Simulation summary

NaGe<sub>3</sub>P<sub>3</sub> in No. 26
functional: HSE06
theoretical band gap E<sub>g</sub>: 1.8 eV
experiment: optical gap 2.06 eV (at an unstated temperature, by diffuse reflectance)

tetragonal Mo<sub>2</sub>NiB<sub>2</sub>
functional: r²SCAN
magnetization M: 0.0 μB per atom

RhAl<sub>3</sub> in No. 221
functional: PBEsol
Poisson's ratio from the Hill-averaged bulk and shear moduli: 0.341
speed of sound (longitudinal, polycrystalline): 6.353 km s⁻¹
v<sub>t</sub> (polycrystal): 3.119 km s⁻¹
θ<sub>D</sub> from the mean sound velocity: 430.8 K

GaMnAg2Te4 in I-4, double counting: fixed, kelvin: 600
functional: PBEsol+DMFT at 600 K with a fixed double counting, paramagnetic
paramagnetic DMFT band gap: 0.0 eV
maximum persistent local moment μ<sub>loc</sub> (one Cartesian component, paramagnetic DMFT): 4.2 μB
maximum DMFT instantaneous local moment √⟨m_z²⟩: 4.25 μB

RuPo<sub>2</sub> in No. 11
functional: r2SCAN+rVV10
ρ<sub>calc</sub>: 10.73 g/cm³
decomposition energy ΔE<sub>d</sub> (compound minus competing phases): 24 meV per atom
cohesive energy E<sub>c</sub>: 3.90 eV atom⁻¹
density of states at the Fermi level: 0.30 per eV per atom

AgGaSiSe<sub>4</sub> in No. 82
functional: r²SCAN
atomic volume: 25 Å³ per atom

LuPdPb in No. 189
functional: r²SCAN
magnetization M: 0.0 μB per atom

Hg<sub>3</sub>S<sub>2</sub>F<sub>2</sub> in No. 199
functional: r2SCAN+rVV10
formation enthalpy: -0.9 eV atom⁻¹

ordered Cd<sub>0.5</sub>Zn<sub>0.5</sub>CO<sub>3</sub> in No. 148
functional: r²SCAN
formation enthalpy: -1.5 eV atom⁻¹

SrAu in No. 63
functional: r²SCAN
smallest eigenvalue of the plasma frequency tensor: 3.76 eV
α<sub>sol</sub> (flat surface): 43 %
localised surface plasmon Q factor (−ε<sub>1</sub>/ε<sub>2</sub>) for 633 nm light: 0.79
reflectance at 633 nm: 57 %
T<sub>vis</sub> (daylight, 10 nm thick film): 57 %
reflectance contrast between polarisations at 633 nm: 22 points

HoSeF in P4/nmm, compare: structure
functional: RPBE against the same structure
relative energy ΔE<sub>RPBE</sub> with respect to the trial's reported lower-energy structure: 78 meV per atom

natrochalcite-type NaCo2Mo2O10H3
functional: r2SCAN+U
atomic volume: 11 Å³ per atom

cubic Na<sub>3</sub>Bi
functional: r²SCAN
atomic volume: 27 Å³ per atom

fluorite-type TiH<sub>2</sub>, biaxial ε<sub>∥</sub> = -1%, (001) plane
functional: PBE
average DOS within approximately ±0.2 eV of the Fermi level: 0.549 states/eV per atom
average band velocity magnitude at E<sub>F</sub>: 1.857 10⁵ m/s
directionally averaged bare plasma frequency: 2.846 eV
Drude plasma frequency for light polarized in the basal plane: 2.842 eV
Drude plasma energy ħω_p along the c axis: 2.855 eV
⟨ρλ⟩ (orientational average): 12.32 10⁻¹⁶ Ω m²

Pb<sub>3</sub>Te<sub>2</sub>Se in No. 44
functional: HSE06
theoretical direct band gap: 1.02 eV

WB<sub>2</sub>Se<sub>3</sub>S in No. 156
functional: r2SCAN+rVV10
formation enthalpy: -0.4 eV atom⁻¹

MnTiO4 in I41md
functional: r2SCAN+U
atomic volume: 10 Å³ per atom

Li<sub>4</sub>Mg<sub>3</sub>In<sub>4</sub>Cl<sub>14</sub> in No. 65
functional: HSE06
theoretical direct band gap: 4.03 eV

ilmenite-type NiTiO<sub>3</sub>
functional: PBEsol+DMFT at 600 K, paramagnetic
maximum DMFT instantaneous local moment √⟨m_z²⟩: 1.90 μB
maximum persistent local moment μ<sub>loc</sub> (one Cartesian component, paramagnetic DMFT): 1.9 μB
DMFT band gap in the paramagnetic phase: 3.3 eV

rock-salt MgS in Fm-3m, -1% biaxial strain in the (001) plane
functional: PBEsol
lowest optical-branch frequency at the BZ center (negative for an imaginary mode): 227.9 cm^-1
lattice thermal conductivity (κ<sub>xx</sub> + κ<sub>yy</sub> + κ<sub>zz</sub>)/3 at room temperature: 20.68 W m-1 K-1
300 K lattice thermal conductivity (LTC) transverse to the c axis: 21.64 W m-1 K-1
lattice thermal conductivity parallel to c (300 K): 18.74 W m-1 K-1
average lattice thermal conductivity of the isotopically pure crystal at room temperature: 21.78 W m-1 K-1

BiSbTe<sub>3</sub> in No. 10, 2D sheet, layer count 2
functional: PBE+D3(BJ)
remark: doubtful
cleaving energy: 0.4 J m-2

TlAlSe<sub>2</sub> in No. 140
functional: HSE06+D3
atomic volume: 25 Å³ per atom

Li<sub>3</sub>NiH<sub>5</sub> in No. 123
functional: r²SCAN
ρ<sub>calc</sub>: 1.98 g/cm³
cohesive energy E<sub>c</sub>: 2.69 eV atom⁻¹
density of states at the Fermi level: 0.11 per eV per atom

δ-AuSn, (11-20) plane strained biaxially by +3%, remaining dimensions unchanged
functional: PBE
average DOS within approximately ±0.2 eV of the Fermi level: 0.357 states/eV per atom
average band velocity magnitude at E<sub>F</sub>: 10.90 10⁵ m/s
strain energy: 18.93 meV per atom
mean in-plane stress σ<sub>∥</sub> (positive = tensile): 4.019 GPa